| compound | space group | case | measured | method | remark | result |
|---|---|---|---|---|---|---|
| Li1 Te2 Tl1 | I-42d | temperature: 300 | - | Boltzmann equation in PET-MAD, on a structure that the potential relaxed and DFT didn't | - | mean lattice thermal conductivity at 300 K by the Boltzmann equation in a learned potential 1.02 W/(m K); lattice thermal conductivity in its best direction at 300 K by the Boltzmann equation in a learned potential 1.08 W/(m K); lattice thermal conductivity in its worst direction at 300 K by the Boltzmann equation in a learned potential 0.99 W/(m K); ratio of the best direction's lattice thermal conductivity to the worst's at 300 K by the Boltzmann equation in a learned potential 1.08; mean lattice thermal conductivity with one isotope of each element at 300 K by the Boltzmann equation in a learned potential 1.03 W/(m K); mean width of the phonons, as a share of their frequency, at 300 K by the Boltzmann equation in a learned potential 3.00 % |
| MgZnPI | P-3m1 | temperature: 300 | - | Boltzmann equation in PET-MAD, on a structure that the potential relaxed and DFT didn't | - | mean lattice thermal conductivity at 300 K by the Boltzmann equation in a learned potential 2.40 W/(m K); lattice thermal conductivity in its best direction at 300 K by the Boltzmann equation in a learned potential 3.29 W/(m K); lattice thermal conductivity in its worst direction at 300 K by the Boltzmann equation in a learned potential 0.62 W/(m K); ratio of the best direction's lattice thermal conductivity to the worst's at 300 K by the Boltzmann equation in a learned potential 5.28; mean lattice thermal conductivity with one isotope of each element at 300 K by the Boltzmann equation in a learned potential 2.42 W/(m K); mean width of the phonons, as a share of their frequency, at 300 K by the Boltzmann equation in a learned potential 4.01 % |
| K4 Sb14 Zn9 | R3m | temperature: 300 | - | Boltzmann equation in PET-MAD, on a structure that the potential relaxed and DFT didn't | - | mean lattice thermal conductivity at 300 K by the Boltzmann equation in a learned potential 1.16 W/(m K); lattice thermal conductivity in its best direction at 300 K by the Boltzmann equation in a learned potential 1.31 W/(m K); lattice thermal conductivity in its worst direction at 300 K by the Boltzmann equation in a learned potential 1.09 W/(m K); ratio of the best direction's lattice thermal conductivity to the worst's at 300 K by the Boltzmann equation in a learned potential 1.19; mean lattice thermal conductivity with one isotope of each element at 300 K by the Boltzmann equation in a learned potential 1.17 W/(m K); mean width of the phonons, as a share of their frequency, at 300 K by the Boltzmann equation in a learned potential 2.40 % |
| Ba3 O5 Ti1 | P4/ncc | temperature: 300 | - | Boltzmann equation in PET-MAD, on a structure that the potential relaxed and DFT didn't | - | mean lattice thermal conductivity at 300 K by the Boltzmann equation in a learned potential 1.31 W/(m K); lattice thermal conductivity in its best direction at 300 K by the Boltzmann equation in a learned potential 1.36 W/(m K); lattice thermal conductivity in its worst direction at 300 K by the Boltzmann equation in a learned potential 1.28 W/(m K); ratio of the best direction's lattice thermal conductivity to the worst's at 300 K by the Boltzmann equation in a learned potential 1.06; mean lattice thermal conductivity with one isotope of each element at 300 K by the Boltzmann equation in a learned potential 1.31 W/(m K); mean width of the phonons, as a share of their frequency, at 300 K by the Boltzmann equation in a learned potential 5.43 % |
| AuCrO4 | P-1 | temperature: 300, grain: 20 | - | Boltzmann equation in PET-OMat, on a structure that the potential relaxed and DFT didn't | without scattering by spins | mean lattice thermal conductivity at 300 K by the Boltzmann equation in a learned potential 6.75 W/(m K); lattice thermal conductivity in its best direction at 300 K by the Boltzmann equation in a learned potential 9.91 W/(m K); lattice thermal conductivity in its worst direction at 300 K by the Boltzmann equation in a learned potential 2.21 W/(m K); ratio of the best direction's lattice thermal conductivity to the worst's at 300 K by the Boltzmann equation in a learned potential 4.48; mean lattice thermal conductivity with one isotope of each element at 300 K by the Boltzmann equation in a learned potential 6.75 W/(m K); lattice thermal conductivity along a at 300 K by the Boltzmann equation in a learned potential 5.22 W/(m K) |
| chalcopyrite magnesium silicon nitride | - | temperature: 300 | MgSiN2 (Pna21): thermal conductivity 23 W/(m K) (polycrystal, 300 K) | Boltzmann equation in PET-MAD, on a structure that the potential relaxed and DFT didn't | - | mean lattice thermal conductivity at 300 K by the Boltzmann equation in a learned potential 54.99 W/(m K); lattice thermal conductivity in its best direction at 300 K by the Boltzmann equation in a learned potential 56.56 W/(m K); lattice thermal conductivity in its worst direction at 300 K by the Boltzmann equation in a learned potential 51.85 W/(m K); ratio of the best direction's lattice thermal conductivity to the worst's at 300 K by the Boltzmann equation in a learned potential 1.09; mean lattice thermal conductivity with one isotope of each element at 300 K by the Boltzmann equation in a learned potential 58.58 W/(m K); mean width of the phonons, as a share of their frequency, at 300 K by the Boltzmann equation in a learned potential 0.39 % |
| zircon-type scandium vanadate | I4_1/amd | temperature: 300 | - | Boltzmann equation in PET-MAD, on a structure that the potential relaxed and DFT didn't | - | mean lattice thermal conductivity at 300 K by the Boltzmann equation in a learned potential 4.04 W/(m K); lattice thermal conductivity in its best direction at 300 K by the Boltzmann equation in a learned potential 4.57 W/(m K); lattice thermal conductivity in its worst direction at 300 K by the Boltzmann equation in a learned potential 3.78 W/(m K); ratio of the best direction's lattice thermal conductivity to the worst's at 300 K by the Boltzmann equation in a learned potential 1.21; mean lattice thermal conductivity with one isotope of each element at 300 K by the Boltzmann equation in a learned potential 4.05 W/(m K); mean width of the phonons, as a share of their frequency, at 300 K by the Boltzmann equation in a learned potential 3.75 % |
| As1 O10 Sb1 V2 | P-4 | temperature: 300 | - | Boltzmann equation in PET-MAD, on a structure that the potential relaxed and DFT didn't | - | mean lattice thermal conductivity at 300 K by the Boltzmann equation in a learned potential 2.68 W/(m K); lattice thermal conductivity in its best direction at 300 K by the Boltzmann equation in a learned potential 3.47 W/(m K); lattice thermal conductivity in its worst direction at 300 K by the Boltzmann equation in a learned potential 1.12 W/(m K); ratio of the best direction's lattice thermal conductivity to the worst's at 300 K by the Boltzmann equation in a learned potential 3.10; mean lattice thermal conductivity with one isotope of each element at 300 K by the Boltzmann equation in a learned potential 2.69 W/(m K); mean width of the phonons, as a share of their frequency, at 300 K by the Boltzmann equation in a learned potential 2.89 % |
| Al2 Mg1 Mn1 O6 | R3 | temperature: 300 | - | Boltzmann equation in PET-OMat, on a structure that the potential relaxed and DFT didn't | without scattering by spins | mean lattice thermal conductivity at 300 K by the Boltzmann equation in a learned potential 19.46 W/(m K); lattice thermal conductivity in its best direction at 300 K by the Boltzmann equation in a learned potential 21.06 W/(m K); lattice thermal conductivity in its worst direction at 300 K by the Boltzmann equation in a learned potential 18.66 W/(m K); ratio of the best direction's lattice thermal conductivity to the worst's at 300 K by the Boltzmann equation in a learned potential 1.13; mean lattice thermal conductivity with one isotope of each element at 300 K by the Boltzmann equation in a learned potential 19.59 W/(m K); lattice thermal conductivity along a at 300 K by the Boltzmann equation in a learned potential 18.66 W/(m K) |